{"compound": "Mn4Ta2O9", "space_group": "Cc", "method": "r2SCAN+U", "largest spin moment within a sphere [μB]": 4.17, "mean spin splitting in the top 1 eV of filled states [eV]": 0.022, "mean spin splitting in the bottom 1 eV of empty states [eV]": 0.025, "best other order less best altermagnet [meV per magnetic atom]": 1.0, "measured": "Mn4Ta2O9 (trigonal corundum-derived, P-3c1): ordered moment = 4.8 μB (for Mn, 1 K, powder neutron diffraction)"}
{"compound": "NiRuIr6", "space_group": "P4/mmm", "method": "r²SCAN", "largest spin moment within a sphere [μB]": 0.66}
{"compound": "Mn4ZnInN2", "space_group": "P-6m2", "method": "r²SCAN", "largest spin moment within a sphere [μB]": 3.33, "best other order less best altermagnet [meV per magnetic atom]": -95}
{"compound": "Zr2CoIr2CuAl2", "space_group": "P-4m2", "method": "r²SCAN", "largest spin moment within a sphere [μB]": 1.58}
{"compound": "Ti3V3Ga2", "space_group": "R32", "method": "r²SCAN", "largest spin moment within a sphere [μB]": 1.38}
{"compound": "Y3NiSe2", "space_group": "Immm", "method": "r²SCAN", "largest spin moment within a sphere [μB]": 0.17}
{"compound": "SrVP", "space_group": "P4/nmm", "method": "r2SCAN+rVV10", "largest spin moment within a sphere [μB]": 1.04}
{"compound": "MnFeAl12", "space_group": "Amm2", "method": "r²SCAN", "largest spin moment within a sphere [μB]": 1.01}
{"compound": "MnFeAl", "space_group": "Pnma", "method": "r²SCAN", "largest spin moment within a sphere [μB]": 3.26, "best other order less best altermagnet [meV per magnetic atom]": -53}
{"compound": "KGdSe2", "space_group": "R-3m", "method": "r2SCAN+rVV10", "largest spin moment within a sphere [μB]": 6.99}
{"compound": "Ce2S5", "space_group": "P42/nmc", "method": "r²SCAN", "largest spin moment within a sphere [μB]": 0.46, "best other order less best altermagnet [meV per magnetic atom]": -6.9}
{"compound": "FePt5Sb", "space_group": "P4/mmm", "method": "r²SCAN", "largest spin moment within a sphere [μB]": 3.62}
{"compound": "CrGeON", "space_group": "Pmc21", "method": "r²SCAN", "largest spin moment within a sphere [μB]": 3.02, "best other order less best altermagnet [meV per magnetic atom]": -120}
{"compound": "MnCoAlB2", "space_group": "Amm2", "method": "r²SCAN", "largest spin moment within a sphere [μB]": 2.05}
{"compound": "CrPd6Te", "space_group": "P4/mmm", "method": "r²SCAN", "largest spin moment within a sphere [μB]": 3.42}
{"compound": "BaAgMgF7", "space_group": "P21/c", "method": "r²SCAN", "largest spin moment within a sphere [μB]": 0.95, "best other order less best altermagnet [meV per magnetic atom]": -4.3}
{"compound": "PdVO4", "space_group": "I41md", "method": "r²SCAN", "largest spin moment within a sphere [μB]": 0.64, "best other order less best altermagnet [meV per magnetic atom]": -23}
{"compound": "K2EuSi4O10", "space_group": "P-1", "method": "r²SCAN", "largest spin moment within a sphere [μB]": 6.64}
{"compound": "Ca2Co2As2N", "space_group": "C2/m", "method": "r²SCAN", "largest spin moment within a sphere [μB]": 1.37}
{"compound": "YCr6S8", "space_group": "R-3", "method": "r²SCAN", "largest spin moment within a sphere [μB]": 2.85}
{"compound": "Cr2As3", "space_group": "C2/m", "method": "r²SCAN", "largest spin moment within a sphere [μB]": 2.68}
{"compound": "RbGdSiS4", "space_group": "Pnma", "method": "r2SCAN+rVV10", "largest spin moment within a sphere [μB]": 6.98, "best other order less best altermagnet [meV per magnetic atom]": -0.5}
{"compound": "ZrCoIn", "space_group": "Pmma", "method": "r²SCAN", "largest spin moment within a sphere [μB]": 1.26, "best other order less best altermagnet [meV per magnetic atom]": -14}
{"compound": "YMn3Si2", "space_group": "C2/m", "method": "r²SCAN", "largest spin moment within a sphere [μB]": 3.21}